Computed values

We ran r2SCAN+U on NbV3O10 (P4) and found that its mean atomic volume is 12.8 A^3/atom. We ran HSE06 hybrid DFT on SrAl2Y (Fm-3m) and found that its mean atomic volume is 26.5 A^3/atom. As measured, CdGeP2 (I-42d) has a volume of 22.15 Å³/atom (diffraction). We ran PBE+D3 on chalcopyrite CdGeP2 (I-42d) and found that its mean atomic volume is 22.2 A^3/atom. When Ta2Mn3Ir (R-3m) is calculated with r2SCAN meta-GGA, the mean atomic volume is 14.8 A^3/atom. We ran HSE06 hybrid DFT on B20 PtAl (P213) and found that its mean atomic volume is 14.4 A^3/atom. Measurements on C10H8BCl2N2 (P-1) find a volume of 11.18 Å³/atom (100 K, diffraction). When C10H8BCl2N2 (P-1) is calculated with DFT-LDA, the mean atomic volume is 10.1 A^3/atom. When Mn4NiIrAl2 (P-4m2) is calculated with r2SCAN meta-GGA, the mean atomic volume is 13.3 A^3/atom. As measured, Yb2CdSb2 (Cmc21) has a volume of 28.87 Å³/atom (120 K, diffraction). We ran r2SCAN+rVV10 on Yb2CdSb2 (Cmc21) and found that its mean atomic volume is 27.7 A^3/atom. We ran r2SCAN+rVV10 on Cu3GeH (Pm-3m) and found that its mean atomic volume is 10.5 A^3/atom. As measured, C4O2N10 (P212121) has a volume of 12.29 Å³/atom (100 K, diffraction). When C4O2N10 (P212121) is calculated with r2SCAN+rVV10, the mean atomic volume is 11.9 A^3/atom. When HfTiWSi6 (P2) is calculated with r2SCAN meta-GGA, the mean atomic volume is 14.4 A^3/atom. We ran r2SCAN+U+rVV10 on Ti3TeI4Br3 (P3m1) and found that its mean atomic volume is 32.3 A^3/atom.